{"formula": "CoPd7Si8", "sg": "P-1", "case": "(1-11) surface", "xc": "r2SCAN", "r2SCAN molecular adsorption energy of N2 [eV]": -0.37}
{"formula": "Ta0.25Nb1.75O5", "sg": "C2/c", "case": "random alloy", "xc": "HSE06", "calculated Eg (with SOC) [eV]": 4.14, "calculated Eg (direct) [eV]": 4.35, "calculated bandgap bowing coefficient b [eV]": 0.39}
{"formula": "Pd2PbBi", "sg": "Cm", "xc": "r2SCAN", "cell volume per atom [A^3/atom]": 21.2}
{"formula": "HgCd3Se4", "sg": "P-43m", "case": "(100)-oriented surface, terminated by Hg (out of HgCd), with 2 Se beneath, from the bulk band edges", "xc": "HSE06", "surface EA [eV]": 4.89}
{"formula": "Ca3ZnO4", "sg": "Cmmm", "case": "-1.6% strain applied along the [001] axis", "xc": "HSE06", "calculated minimum direct band gap [eV]": 4.696}
{"formula": "Ti5Co6Cu", "sg": "Immm", "xc": "r2SCAN", "second-order elastic constant C44 [GPa]": 97.8, "second-order elastic constant C55 [GPa]": 73.1, "second-order elastic constant C66 [GPa]": 101}
{"formula": "orthorhombic-I HfO2", "sg": "Pbca", "xc": "r2SCAN", "frequency of the highest phonon mode [cm^-1]": 784, "arithmetic mean of the phonon frequencies [cm^-1]": 369, "Debye temperature θD from the average phonon frequency [K]": 708, "largest frequency gap in the phonon band structure [cm^-1]": 0, "ZPE [meV/atom]": 68.6, "constant-volume specific heat capacity at 298 K [J g⁻¹ K⁻¹]": 0.268, "observed": "HfO2 (P21/c): Debye temperature 484 K (polycrystal, from elastic constants, from sonic-resonance elastic moduli)"}
{"formula": "SrAl2Sb2", "sg": "R-3m", "xc": "r2SCAN+rVV10", "average frequency weighted by the Sr partial VDOS [cm^-1]": 104, "average frequency weighted by the Al partial VDOS [cm^-1]": 252, "average frequency weighted by the Sb partial VDOS [cm^-1]": 110}
{"formula": "GaAlTe2", "sg": "P-6m2", "case": "n-type carriers", "xc": "HSE06+SOC", "peak τ-scaled power factor σS²/τ at 600 K under the constraint abs(S) ≥ 100 μV K⁻¹ [×10¹⁰ W/(m K² s)]": 22}
{"formula": "SrCaSmBiO6", "sg": "P-1", "xc": "r2SCAN", "remark": "4f levels left out", "ΔE_hull [meV/atom]": 14, "density [g/cm³]": 6.55, "formation enthalpy with spin-orbit coupling [eV/atom]": -2.573}
{"formula": "ScInTe3", "sg": "Cmc21", "xc": "r2SCAN+rVV10", "Pugh ratio (K/G)": 1.86, "vl [km/s]": 2.90, "transverse wave speed cT [km/s]": 1.62, "average sound velocity [km/s]": 1.80, "θD [K]": 168, "κL,min [W m-1 K-1]": 0.33}
{"formula": "AgTaO3", "sg": "Pm-3m", "xc": "PBEsol", "directionally averaged hole effective mass (harmonic mean) [m₀]": 1.604, "G_Hill [GPa]": 91.71, "Hill Young's modulus EH [GPa]": 241.9, "C11 [GPa]": 457.4, "C12 [GPa]": 105.2}
{"formula": "LiAsSe2", "sg": "Cc", "xc": "r2SCAN", "αe": 0.668, "polaron binding energy for electrons [meV]": 20, "polaron effective mass m*p (electron) [m₀]": 0.42, "Fröhlich coupling constant α for holes": 0.694, "binding energy of the hole polaron [meV]": 21, "polaron-renormalised hole mass [m₀]": 0.65}
{"formula": "Zr2MoMg", "sg": "P4/mmm", "xc": "r2SCAN", "mean density of states in a window of roughly ±0.2 eV centred on EF [states/eV per atom]": 0.895, "average electron speed at the Fermi level [10⁵ m/s]": 3.354, "direction-averaged Drude plasma frequency [eV]": 4.097, "in-plane Drude plasma frequency [eV]": 4.216, "bare c-axis plasma frequency ωp,c [eV]": 3.850, "direction-averaged ρλ [10⁻¹⁶ Ω m²]": 12.46}
{"formula": "InGeGaSe3", "sg": "Fmm2", "xc": "PET-MAD-S 1.6 (machine-learned potential)", "highest phonon frequency at q = 0 for the cell used in the calculation [cm^-1]": 175.9}
{"formula": "Ti2RhSn", "sg": "P4/mmm", "xc": "r2SCAN", "real permittivity ε′ at 633 nm": -1.2, "Im(ε) at 633 nm": 19}
{"formula": "RbPBr3", "sg": "P-1", "xc": "r2SCAN+rVV10", "electron effective mass [m₀]": 1.20}
{"formula": "Mg4AgSn", "sg": "C2/c", "xc": "r2SCAN", "electric field gradient Vzz at Ag [×10²¹ V/m²]": -7.30, "Ag-site field-gradient asymmetry parameter": 0.99, "electric field gradient Vzz at Sn [×10²¹ V/m²]": -9.25, "Sn-site field-gradient asymmetry parameter": 0.26}
{"formula": "Hf4InAl", "sg": "C2/m", "xc": "r2SCAN", "shear modulus G [GPa]": 55.7, "E-modulus [GPa]": 143, "Poisson ratio": 0.29, "density [g/cm³]": 11.4, "bulk modulus [GPa]": 111, "universal anisotropy index A^U": 2.1}
{"formula": "Na4MgBr6", "sg": "Cc", "xc": "r2SCAN+rVV10", "ΔE_hull [meV/atom]": 94, "cohesive energy (E_coh) [eV/atom]": 3.07, "density [g/cm³]": 2.94}
{"formula": "K2CuAuBr6", "sg": "I4/mmm", "xc": "HSE06", "calculated Eg (direct) [eV]": 0.69, "calculated Eg (with SOC) [eV]": 0.64, "calculated direct gap Eg,dir with spin-orbit coupling included [eV]": 0.72}
{"formula": "CuZnGaSe3", "sg": "Cm", "xc": "HSE06", "calculated Eg (direct) [eV]": 1.20, "calculated Eg (with SOC) [eV]": 1.19}
{"formula": "Pt7Cu on top of SiGe(110)", "xc": "r2SCAN with HSE06 band edges", "remark": "this method failed its lab check", "Schottky barrier Φn [eV]": 0.82, "Schottky barrier Φp [eV]": 0.21}
{"formula": "SrCo2Ga5", "sg": "Immm", "case": "(100) surface, 7.9 Å film", "xc": "r2SCAN", "mean density of states in a window of roughly ±0.2 eV centred on EF [states/eV per atom]": 0.713}